{"compound": "Ba3Rh4Ge4", "space_group": "I-43m", "method": "r2SCAN meta-GGA", "electric field gradient V_zz at Ba [×10²¹ V/m²]": -27.7, "EFG asymmetry parameter η at the Ba site": 0.00, "unsigned quadrupole coupling constant (QCC) of Ba [MHz]": 158, "highest ν_NQR(Ba) [MHz]": 78.9, "electric field gradient V_zz at Rh [×10²¹ V/m²]": -1.43, "EFG asymmetry parameter η at the Rh site": 0.00}
{"compound": "MoZn5", "space_group": "Cmmm", "method": "r2SCAN meta-GGA", "shear modulus G [GPa]": 67.4, "E-modulus [GPa]": 172, "transverse contraction ratio": 0.28, "crystal density [g cm⁻³]": 8.33, "bulk modulus of elasticity [GPa]": 130, "universal anisotropic index": 0.54}
{"compound": "Ag2MgSnSe4", "space_group": "I-42m", "system": "n-type conduction", "method": "r²SCAN with spin–orbit coupling", "remark": "The undoped crystal's own electrons and holes change the coefficient by 10 μV/K or more up to 10¹⁸ per cm³ at 600 K and up to 10¹⁹ at 900 K, and the second set's often at heavier doping and lower temperature too. Those values hang on the gap, and on giving electrons and holes the same relaxation time. r2SCAN usually makes a gap too narrow. HSE06 gives these bands a gap of 0.97 eV", "thermoelectric power at 600 K and a carrier density of 1e+18 cm⁻³ [μV K⁻¹]": -299, "thermoelectric power at 600 K and a carrier density of 1e+19 cm⁻³ [μV K⁻¹]": -144, "thermoelectric power at 600 K and a carrier density of 1e+20 cm⁻³ [μV K⁻¹]": -55}
{"compound": "Y4Sb2TeSe", "space_group": "P2/m", "method": "r²SCAN+rVV10", "incompressibility [GPa]": 70}
{"compound": "Sr2Ag", "space_group": "I4/mcm", "method": "r2SCAN meta-GGA", "imaginary part of the interband dielectric function at 0.5 eV": 53, "imaginary part of the interband dielectric function at 0.75 eV": 43, "imaginary part of the interband dielectric function at 1 eV": 28, "imaginary part of the interband dielectric function at 1.25 eV": 18, "imaginary part of the interband dielectric function at 1.5 eV": 11, "imaginary part of the interband dielectric function at 2 eV": 5.4}
{"compound": "Pt2IrO6", "space_group": "C2/m", "method": "r²SCAN+rVV10", "stiffness coefficient c46 [GPa]": 54.8}
{"compound": "O3-NaRhO2", "space_group": "R-3m", "system": "Ho on Na's site", "method": "r²SCAN with HSE06 band edges", "remark": "further charges may be stable", "number of unpaired non-4f electrons (q = +2)": 0.00, "number of unpaired non-4f electrons (q = +1)": 1}
{"compound": "tellurium(IV) oxide", "space_group": "C2", "method": "r²SCAN shifted to the HSE06 gap", "refractive index n (λ → ∞)": 2.10, "high-frequency dielectric constant": 4.40, "refractive index n (λ = 589 nm)": 2.16, "birefringence Δn at long wavelengths": 0.239, "birefringence at 589 nm": 0.270, "Abbe's number": 24, "measured": "TeO2 (P41212): refractive index = 2.35; TeO2 (alpha, tetragonal paratellurite, P41212): electronic permittivity = 5.38 (single crystal, along c, 300 K, FT-IR reflectance); TeO2 (tellurite, Pbca): size of the birefringence = 0.35 (single crystal, at 671 nm)"}
{"compound": "NaHg2", "space_group": "P6/mmm", "method": "r2SCAN meta-GGA", "incompressibility [GPa]": 29}
{"compound": "MgTaZn2", "space_group": "P4/mmm", "method": "r2SCAN meta-GGA", "unscreened Drude plasma frequency ħω_p [eV]": 4.63, "smallest principal Drude plasma energy ħω_p [eV]": 3.55, "first (lowest) plasmon energy [eV]": 15.45, "α_s (opaque sample) [%]": 42, "daylight transmittance of a 10 nm film [%]": 21, "hyperbolic window width [eV]": 0.00}
{"compound": "LiCuAl", "space_group": "P-3m1", "method": "r2SCAN meta-GGA", "ΔE_f [eV atom⁻¹]": -0.17}
{"compound": "SmPdCd", "space_group": "P-62m", "method": "r2SCAN meta-GGA", "unscreened Drude plasma frequency ħω_p [eV]": 3.44, "smallest principal Drude plasma energy ħω_p [eV]": 2.96, "first (lowest) plasmon energy [eV]": 10.78, "−Re(ε)/Im(ε) at a wavelength of 633 nm": 0.18, "α_s (opaque sample) [%]": 39, "daylight transmittance of a 10 nm film [%]": 32}
{"compound": "Ti4NbVSi4", "space_group": "P4/m", "method": "DFT (PBEsol)", "density of electronic states g(E) within roughly 0.4 eV on either side of the Fermi level [states/eV per atom]": 0.560, "mixing energy relative to Ti2NbSi2 and Ti2VSi2 in the P4/mbm structure [meV/atom]": 6.554}
{"compound": "CsCeCoSe3", "space_group": "Cmcm", "method": "r²SCAN+rVV10", "electric field gradient V_zz at Cs [×10²¹ V/m²]": 4.72, "EFG asymmetry parameter η at the Cs site": 0.98, "unsigned quadrupole coupling constant (QCC) of Cs [MHz]": 0.391, "highest ν_NQR(Cs) [MHz]": 0.075, "electric field gradient V_zz at Co [×10²¹ V/m²]": 1.11, "EFG asymmetry parameter η at the Co site": 0.95}
{"compound": "vanadium digermanide", "space_group": "P6222", "system": "in the TiGe2 lattice", "method": "DFT (PBEsol)", "lowest optical phonon frequency at Γ (imaginary shown as negative) [cm⁻¹]": 102.0}
{"compound": "Mn2Pt3S6", "space_group": "R-3m", "method": "r2SCAN meta-GGA", "incompressibility [GPa]": 42}
{"compound": "BaWO4", "space_group": "P21/c", "system": "Y on Ba's site, site 4e at 0.5 0.56 0.85", "method": "r²SCAN with HSE06 band edges", "remark": "further charges may be stable", "(1+/0) thermodynamic transition level above the valence band edge [eV]": 4.07, "(1+/0) thermodynamic transition level below the conduction band edge [eV]": 1.06}
{"compound": "Ca4CePa3N8", "space_group": "R-3m", "method": "HSE06 hybrid DFT", "magnitude of the largest Ce magnetic moment within atomic spheres [μ_B]": 0.87, "magnitude of the largest Pa magnetic moment within atomic spheres [μ_B]": 0.13}
{"compound": "Ti2AuGa", "space_group": "P4/mmm", "method": "r2SCAN meta-GGA", "ΔE_f [eV atom⁻¹]": -0.51}
{"compound": "CsVPS5", "space_group": "P-1", "method": "r²SCAN+rVV10", "effective mass of electrons [m_e]": 4.30}
{"compound": "GaSn4Sb5", "space_group": "R3m", "method": "r²SCAN+rVV10", "Ga 4s PDOS per atom integrated over occupied states": 1.2, "centroid of the occupied Ga 4s PDOS (E_VBM = 0) [eV]": -7.23, "Ga 4p PDOS per atom integrated over occupied states": 2.0, "Sn 5s PDOS per atom integrated over occupied states": 1.6, "centroid of the occupied Sn 5s PDOS (E_VBM = 0) [eV]": -7.12, "Sn 5p PDOS per atom integrated over occupied states": 2.4}
{"compound": "HP3-silicon(IV) sulfide", "method": "r2SCAN meta-GGA", "κ_L along the highest-κ direction at 300 K (r2SCAN, BTE) [W m⁻¹ K⁻¹]": 16.54}
{"compound": "AgScO2 (0001) (R-3m) deposited on MoS2 (0001) (R3m)", "method": "r²SCAN+rVV10 with HSE06 band edges", "hole barrier from AgScO2 into MoS2 [eV]": 0.53, "electron barrier from MoS2 into AgScO2 [eV]": 2.65}
{"compound": "MgZn2CrN4", "space_group": "Pmn21", "system": "T = 300 K", "method": "r2SCAN meta-GGA", "50% thermal conductivity accumulation frequency at 100 nm grain size [cm⁻¹]": 90, "90% thermal conductivity accumulation frequency at 100 nm grain size [cm⁻¹]": 209}
{"compound": "Ba4NiRhZn2", "space_group": "P-6m2", "method": "r²SCAN+rVV10", "average Bader charge of Ba [e]": 0.76, "average Bader charge of Ni [e]": -0.94, "average Bader charge of Rh [e]": -1.32, "average Bader charge of Zn [e]": -0.40}
{"compound": "clinopyroxene CaZnGe2O6", "method": "r2SCAN meta-GGA", "stiffness coefficient c44 [GPa]": 58.3, "stiffness coefficient c55 [GPa]": 39.4, "stiffness coefficient c66 [GPa]": 49.1, "stiffness coefficient c15 [GPa]": 20.4, "stiffness coefficient c25 [GPa]": 10.5, "stiffness coefficient c35 [GPa]": 8.4}
{"compound": "BaZnO2 (10-10) (P3121) deposited on Si (111) (Fd-3m)", "method": "r²SCAN+rVV10 with HSE06 band edges", "hole barrier from BaZnO2 into Si [eV]": -2.24, "electron barrier from Si into BaZnO2 [eV]": 0.63}
{"compound": "tetragonal rutile tin(IV) oxide", "method": "HSE06 hybrid DFT", "calculated bandgap energy [eV]": 2.84, "measured": "band gap = 3.5 eV (approximate)"}
{"compound": "Ag3TiF7", "space_group": "R3m", "method": "r2SCAN meta-GGA", "centroid of the Ag-projected phonon DOS [cm⁻¹]": 91, "centroid of the Ti-projected phonon DOS [cm⁻¹]": 350, "centroid of the F-projected phonon DOS [cm⁻¹]": 282}
{"compound": "Sr2Au3Sn4Ge", "space_group": "P-4m2", "method": "HSE06 hybrid DFT", "density of electronic states g(E) within roughly 0.4 eV on either side of the Fermi level [states/eV per atom]": 0.287}
{"compound": "Ag4CdSi2S7", "space_group": "Cc", "method": "r²SCAN with spin–orbit coupling", "σ/τ in the direction of maximum conductivity at zero doping and T = 900 K [×10¹⁸ per Ω m s]": 0.00021, "undoped σ/τ along the second-best conducting axis at 900 K [×10¹⁸ per Ω m s]": 0.00017, "lowest principal conductivity over scattering time at 900 K without doping [×10¹⁸ per Ω m s]": 0.00016}
{"compound": "Fm-3m PtIn2(111) on Fm-3m Rb2O(111), fit 3", "method": "r²SCAN+rVV10", "closest atomic contact across the interface [Å]": 3.46, "dipole potential step across the interface [eV]": 2.47}